Computed values

| Crystal | Symmetry | Case | Functional | Remark | Result | lab value |
|---|---|---|---|---|---|---|
| Hf2NbSe6 | R-3, #148 | - | r²SCAN+D3(BJ) | - | density of states within about 0.2 eV of the Fermi level 0.477 states/eV per atom | - |
| CrMoAs2 | Pmc21, #26 | P = 4 GPa | r2SCAN | - | density of states within about 0.2 eV of the Fermi level 0.690 states/eV per atom | - |
| AlHfBi | P4/nmm, #129 | at the lattice parameters of MgHfBi | LDA | - | density of states within about 0.2 eV of the Fermi level 0.413 states/eV per atom | - |
| TiAl2(10-10) | P63/mmc, #194 | slab thickness = 13.2 Å | PBEsol | - | density of states within about 0.2 eV of the Fermi level 0.650 states/eV per atom | - |
| Lu3Ni2Au | P4/mmm, #123 | - | HISS | - | density of states within about 0.2 eV of the Fermi level 0.458 states/eV per atom; shear modulus (Hill average) 41.23 GPa; Young's modulus (Hill average) 108.5 GPa; elastic constant C11 151.9 GPa; elastic constant C12 68.71 GPa; elastic constant C13 68.18 GPa | - |
| Fe3Ge | Fm-3m | - | PBEsol+SOC | - | density of states within about 0.2 eV of the Fermi level 0.873 states/eV per atom; largest spin moment on one atom 2.539 μB; largest orbital moment on one atom, in size 0.050 μB | Fe3Ge (Pm-3m): ordered moment 2.2 μB (for Fe, by magnetisation measurements) |
| MgHf3N4 | I4/mmm, #139 | - | r²SCAN+rVV10 | - | density of states within about 0.2 eV of the Fermi level 0.192 states/eV per atom | - |
| NiZnAs | F-43m, #216 | - | r²SCAN+rVV10 | - | density of states within about 0.2 eV of the Fermi level 0.429 states/eV per atom; mean Fermi velocity 6.844 10⁵ m/s; Drude plasma energy (mean over directions) 6.366 eV; resistivity times mean free path, ρλ (mean over directions) 9.222 10⁻¹⁶ Ω m² | - |
| Cu2Ge(100) | P4/nmm, #129 | slab thickness = 9.2 Å | PBEsol | - | density of states within about 0.2 eV of the Fermi level 0.472 states/eV per atom | - |
| CrPt3 | P63/mmc, #194 | - | LDA | - | density of states within about 0.2 eV of the Fermi level 1.385 states/eV per atom; spin polarisation near the Fermi level 61.03 %; largest spin moment on one atom 2.411 μB | CrPt3 (Pm-3m): ordered moment 2.88 μB (for Cr, polarized neutron diffraction) |
| Pd2AuAl3 | P4/mmm | on the lattice of Pd2NiAl3 | SOGGA | - | density of states within about 0.2 eV of the Fermi level 0.238 states/eV per atom | - |
| Au2Ga2C3 | R3m, #160 | - | revTPSS | - | density of states within about 0.2 eV of the Fermi level 0.400 states/eV per atom | - |
| CaY2Ru | P4/mmm | - | rMS-RPBEl | - | density of states within about 0.2 eV of the Fermi level 0.679 states/eV per atom | - |
| Y3CuGa2Al3 | P-62m | - | BLYP | - | density of states within about 0.2 eV of the Fermi level 0.456 states/eV per atom | - |
| NiAs-type PtSn | P63/mmc, #194 | - | LDA | - | density of states within about 0.2 eV of the Fermi level 0.356 states/eV per atom; mean Fermi velocity 9.948 10⁵ m/s | - |
| Fe2Pd4CuPt | Cmmm | at 8 GPa | r2SCAN | - | density of states within about 0.2 eV of the Fermi level 0.494 states/eV per atom; spin polarisation near the Fermi level -37.09 %; largest spin moment on one atom 3.500 μB | - |
| UPdGa | P-62m, #189 | - | r2SCAN | - | density of states within about 0.2 eV of the Fermi level 1.157 states/eV per atom; spin polarisation near the Fermi level 53.97 %; largest spin moment on one atom 2.351 μB | - |
| Sc2IrAg | P4/mmm | - | vdW-DF-cx | - | density of states within about 0.2 eV of the Fermi level 0.678 states/eV per atom; mean Fermi velocity 3.620 10⁵ m/s | - |
| Al4MnCu | P4/mmm, #123 | - | optB86b-vdW | - | density of states within about 0.2 eV of the Fermi level 0.265 states/eV per atom | - |
| MnSeTe | - | ultrathin sheet, parallel bilayer, Se-on-Mn stacking | mTASK | - | density of states within about 0.2 eV of the Fermi level 0.401 states/eV per atom; spin polarisation near the Fermi level 72.05 %; largest spin moment on one atom 3.984 μB | - |
| AuSb | P21/m, #11 | - | WC | - | density of states within about 0.2 eV of the Fermi level 0.428 states/eV per atom; mean Fermi velocity 10.37 10⁵ m/s | - |
| Nb4Ru | I4/m | - | LDA | - | density of states within about 0.2 eV of the Fermi level 0.678 states/eV per atom | - |
| Hf2FeCu3Al2 | P3m1 | - | r2SCAN | - | density of states within about 0.2 eV of the Fermi level 0.696 states/eV per atom | - |
| VPt4Si5 | P3m1, #156 | +2.4% biaxial strain parallel to (0001), zero out-of-plane strain | HSE06 | - | density of states within about 0.2 eV of the Fermi level 0.252 states/eV per atom; energy relative to the unstrained cell 22.09 meV/atom; mean in-plane stress, positive in tension 8.678 GPa | - |
| MgTiCuZn | F-43m | +2% biaxial strain in the (110) plane | LDA | - | density of states within about 0.2 eV of the Fermi level 0.524 states/eV per atom; mean Fermi velocity 4.172 10⁵ m/s; energy relative to the unstrained cell 8.137 meV/atom; mean in-plane stress, positive in tension 4.217 GPa | - |
| MnFeZrGe2 | I-4m2, #119 | P = 1.5 GPa | r2SCAN | - | density of states within about 0.2 eV of the Fermi level 0.482 states/eV per atom; spin polarisation near the Fermi level 39.15 %; largest spin moment on one atom 2.885 μB | - |
| HfTaIn4 | P4/mmm | +2% biaxial strain in the (001) plane | PBEsol | - | density of states within about 0.2 eV of the Fermi level 0.521 states/eV per atom; energy relative to the unstrained cell 9.520 meV/atom; mean in-plane stress, positive in tension 3.282 GPa | - |
| Ti2SSeTe2 | P3m1, #156 | -3.6% biaxial strain parallel to (0001), zero out-of-plane strain | OFR2 | - | density of states within about 0.2 eV of the Fermi level 0.447 states/eV per atom | - |
| VNi2Te6 | C2/m, #12 | P = 3 GPa | HSE06+D3(BJ) | - | density of states within about 0.2 eV of the Fermi level 0.301 states/eV per atom; spin polarisation near the Fermi level 40.61 %; largest spin moment on one atom 2.018 μB | - |
| Ti6GeSi2 | P-62m, #189 | - | TM | - | density of states within about 0.2 eV of the Fermi level 0.591 states/eV per atom | - |
| Ni3AgSn2Sb | Cm, #8 | - | r2SCAN | - | density of states within about 0.2 eV of the Fermi level 0.426 states/eV per atom | - |
| ZrAl3-type Pd3In | I4/mmm | -0.5% biaxial strain in the (001) plane | vdW-DF2 | doubtful: the average over energy may be far from the value at the Fermi level itself, and can even change the other way | density of states within about 0.2 eV of the Fermi level 0.368 states/eV per atom | - |